Simulation summary

Formula	Symmetry	System	Method	Remark	Result	lab value
monoclinic CsBiGeS<sub>4</sub>	#14	-	DFT (PBEsol)	-	computed min. direct gap 1.86 eV	-
12H-Na<sub>2</sub>Ba<sub>6</sub>Mn<sub>2</sub>Ru<sub>2</sub>O<sub>17</sub>	-	-	hybrid DFT (HSE06)	-	computed min. direct gap 2.89 eV	-
hexagonal dipraseodymium trioxide	-	on the r2SCAN structure	DD-r2SCANH	4f levels left out	computed min. direct gap 6.36 eV	-
monoclinic Tl<sub>2</sub>OsCl<sub>4</sub>F<sub>2</sub>	#12	-	hybrid DFT (HSE06)	-	computed min. direct gap 2.11 eV	-
trigonal SrZrTeO<sub>6</sub>	#149	-	hybrid DFT (HSE06)	-	computed min. direct gap 4.62 eV; computed fundamental gap including spin–orbit effects 4.55 eV	-
orthorhombic NaSr<sub>2</sub>BiS<sub>4</sub>	#74	-	r2SCAN+rVV10	-	computed min. direct gap 2.31 eV; computed fundamental gap including spin–orbit effects 1.63 eV	-
cubic caesium aluminate	#227	-	hybrid DFT (HSE06)	-	computed min. direct gap 6.15 eV; crystallographic density D<sub>x</sub> 4.75 g/cm³; energy relative to the most stable decomposition products -147 meV atom⁻¹	-
tetragonal Tl<sub>2</sub>HfI<sub>5</sub>Cl	#107	-	hybrid DFT (HSE06)	-	computed min. direct gap 2.55 eV; computed fundamental gap including spin–orbit effects 2.29 eV; computed spin-orbit-corrected direct band-gap energy 2.29 eV	-
kesterite AgCuZnSnSe<sub>4</sub>	-	-	hybrid DFT (HSE06)	-	computed min. direct gap 0.77 eV; computed fundamental gap including spin–orbit effects 0.69 eV	AgCuZnSnSe4 (alloy, I-4): band gap 1.12 eV (film)
orthorhombic SrAlON	#29	-	DFT (r2SCAN)	-	computed min. direct gap 2.64 eV	-
triclinic Sr<sub>2</sub>MgAlN<sub>3</sub>	#2	-	DFT (r2SCAN)	-	computed min. direct gap 2.59 eV	-
CaLaMnNbO6	Pc	-	r2SCAN+U	-	computed min. direct gap 2.45 eV	-
Na3AlTe3	P21/c	-	hybrid DFT (HSE06)	-	computed min. direct gap 2.99 eV; computed fundamental gap including spin–orbit effects 2.76 eV; computed spin-orbit-corrected direct band-gap energy 2.89 eV	-
LiHgI	Cmcm	-	r2SCAN+rVV10	-	computed min. direct gap 1.46 eV; computed fundamental gap including spin–orbit effects 1.40 eV	-
RbCaMnCl6	C2	-	hybrid DFT (HSE06)	-	computed min. direct gap 1.96 eV	-
trigonal KBiPdCl<sub>6</sub>	#149	-	r2SCAN+rVV10	-	computed min. direct gap 1.55 eV; computed fundamental gap including spin–orbit effects 1.47 eV	-
monoclinic C<sub>14</sub>H<sub>10</sub>N<sub>2</sub>O<sub>9</sub>Zn	#15	-	hybrid DFT (HSE06)	-	computed min. direct gap 4.37 eV; computed fundamental gap including spin–orbit effects 4.37 eV	-
scheelite-type barium tungsten oxide	-	on the r2SCAN structure	G₀W₀@r2SCAN, plus r2SCAN's shift by spin-orbit coupling	-	computed min. direct gap 7.38 eV	-
trigonal Ca<sub>2</sub>GeI<sub>6</sub>	#162	-	hybrid DFT (HSE06)	-	computed min. direct gap 3.75 eV; computed fundamental gap including spin–orbit effects 3.62 eV; computed spin-orbit-corrected direct band-gap energy 3.62 eV	-
monoclinic Ba<sub>2</sub>CdTe<sub>4</sub>	#7	-	hybrid DFT (HSE06)	-	computed min. direct gap 1.21 eV; computed fundamental gap including spin–orbit effects 0.00 eV	-
α-dirhodium trioxide	-	-	hybrid DFT (HSE06)	-	computed min. direct gap 2.71 eV; computed fundamental gap including spin–orbit effects 2.53 eV	band gap 1.4 eV (I); Rh2O3 (III, Pbca): band gap 1.2 eV
FeV2O6	C2/m	-	hybrid DFT (HSE06)	-	computed min. direct gap 2.01 eV	-
monoclinic Rb<sub>2</sub>MnHf<sub>2</sub>Se<sub>6</sub>	#12	-	hybrid DFT (HSE06)	-	computed min. direct gap 2.07 eV; computed fundamental gap including spin–orbit effects 2.05 eV	-
triclinic C<sub>16</sub>H<sub>11</sub>ClO<sub>2</sub>	#2	-	hybrid DFT (HSE06)	-	computed min. direct gap 3.62 eV; computed fundamental gap including spin–orbit effects 3.58 eV	-